DFT results

| Crystal | Space group | Case | Functional | Remark | Result | experimental value |
|---|---|---|---|---|---|---|
| delafossite AgAlO₂ | R3̄m | +1.5% uniaxial strain parallel to [112̄0] | hybrid DFT (HSE06) | - | unit-cell edge length c 18.30 Å; mass density 6.217 g/cm³; average nearest-neighbor distance 1.959 Å; shortest O–neighbor distance in the first coordination shell 1.912 Å; largest O–ligand distance in the first coordination shell 2.101 Å; mean transverse strain ε_trans -0.266 % | unstrained AgAlO2 (3-layer polytype, R-3m): a = 2.89, c = 18.27 Å (powder) |
| Cd₂SiS₄ | I4̄2m | +1% uniaxial strain parallel to [100] | DFT (r2SCAN) | - | unit-cell edge length c 9.640 Å; mass density 3.639 g/cm³; average nearest-neighbor distance 2.249 Å; shortest Si–neighbor distance in the first coordination shell 2.130 Å; largest Si–ligand distance in the first coordination shell 2.130 Å; mean transverse strain ε_trans -0.350 % | - |
| CaNi₃Si₂ | P6/mmm | biaxially strained by +2% in the (101̄0) plane | DFT (r2SCAN) | - | unit-cell edge length c 3.642 Å; mass density 5.332 g/cm³; average nearest-neighbor distance 2.448 Å; shortest Ni–neighbor distance in the first coordination shell 2.328 Å; largest Ni–ligand distance in the first coordination shell 2.641 Å; strain perpendicular to the (101̄0) plane -1.670 % | - |
| LaAgSb₂ | P4/nmm | - | DFT (r2SCAN) | - | unit-cell edge length c 11.100 Å | c = 10.891 Å (tetragonal ZrCuSiAs-type, 300 K, powder XRD) |
| AgCu | R3̄m | Ni replacing Cu (site 2 of 3), doped with 20% nickel | DFT (r2SCAN) | doubtful: two programs disagree under PBEsol | unit-cell edge length c 65.66 Å | - |
| NpBr4 | I41/amd | +1.5% biaxial strain in the (100) plane | DFT (PBEsol) | - | unit-cell edge length c 8.033 Å; mass density 6.053 g/cm³; average nearest-neighbor distance 2.777 Å; shortest Np–neighbor distance in the first coordination shell 2.764 Å; largest Np–ligand distance in the first coordination shell 3.033 Å; strain perpendicular to the (100) plane -0.367 % | - |